PET-OMat-S (machine-learned potential) predicts that D022 NbGa3 has a mean atomic volume of 16.1 Å^3/atom. Experimentally, it has a volume of 15.65 Å³/atom (293 K, diffraction).
GGA-PBE predicts that the hafnium phosphide HfP2 [No. 191] (remark: doubtful: the cell is unstable against strain in DFT) has an elastic constant C11 of 105.8 GPa, an elastic constant C12 of 172.2 GPa, an elastic constant C13 of 80.41 GPa, an elastic constant C33 of 203.7 GPa and an elastic constant C44 of 3.82 GPa.
HSE predicts that CsGeBr2Cl [No. 63] has a computed lowest direct bandgap of 3.31 eV.
r²SCAN gives NaGeIO6 [No. 149] a crystal density of 4.72 g/cm^3, an energy relative to competing phases of 11 meV/atom and an E_coh of 3.71 eV/atom.